Calculated properties

Zr5HgIn4 in No. 123 by DFT (r2SCAN) => Drude plasma frequency 4.39 eV, root mean square (RMS) electron velocity on the Fermi surface 5.16 ×10⁵ m/s, ρλ 13.8 ×10⁻¹⁶ Ω m², smallest principal plasma frequency 2.83 eV, maximum plasma frequency 4.99 eV, figure of merit ρλ along the optimal transport axis 10.8 ×10⁻¹⁶ Ω m²
La2SnTe in C2/c by hybrid DFT (HSE06) => cutoff MFP giving half of the total lattice thermal conductivity at 300 K by the BTE with the HSE06 hybrid functional 47.0 nm, τ_4ph⁻¹/τ_tot⁻¹ for heat-carrying phonons at T = 300 K (HSE06, Boltzmann equation) 15.6 %
Mn(NO3)2 in Pa-3 by DFT (r2SCAN) => V/N 12 Å^3/atom; vs measured: volume = 11.85 Å³/atom (diffraction)
SrAu2F8 in No. 97 by DFT (r2SCAN) => NLO coefficient d_powder 0.00 pm/V, largest nonlinear optical coefficient d with fundamental and second harmonic polarised in the same direction 0.00 pm/V
SnGeIn4Se8 in No. 160, neutral In on the Se site (InSe) (next to 1 Ge and 3 In), 28-atom supercell, elemental reference states by optB88-vdW (remark: doubtful: it includes the strain energy of another functional's geometry) => energy of formation 1.2 eV
BaCuScTe2Se in No. 63 by r2SCAN+rVV10 => V/N 27 Å^3/atom
LuScCu2O2S2 in No. 99 by hybrid DFT (HSE06) => mass density 6.449 g/cc, average nearest-neighbor distance ⟨d_NN⟩ 2.247 angstrom, length of lattice vector a 3.699 angstrom, c 8.338 angstrom, average nearest-neighbor distance at the 4-coordinate S site 2.406 angstrom
Ta12MoW5 in No. 2, far configuration by r2SCAN+SOC => DOS within ~0.4 eV of E_F 0.937 states/eV per atom
ordered BaSe0.8S0.2(105) in No. 71, Ba5Se4S termination above Ba5Se4S, from the bulk band edges by hybrid DFT (HSE06) => E_vac − E_VBM 4.9 eV
CaCu3Ga4 in No. 123 by DFT (r2SCAN) => orbital-resolved DOS at E_F for Ca 3d (eV⁻¹ per Ca atom) 0.38, orbital-resolved DOS at E_F for Cu 3d (eV⁻¹ per Cu atom) 0.097, orbital-resolved DOS at E_F for Ga 4s (eV⁻¹ per Ga atom) 0.061, orbital-resolved DOS at E_F for Ga 4p (eV⁻¹ per Ga atom) 0.37
Pt5CdAs(001) in No. 123 by DFT (r2SCAN) => DFT-r2SCAN CO adsorption energy -1.73 eV
zinc blende gallium(III) phosphide by LAK => ω_TO(Γ) 351 cm-1; vs measured: zone-centre TO phonon = 365 cm⁻¹ (single crystal, stimulated Raman scattering)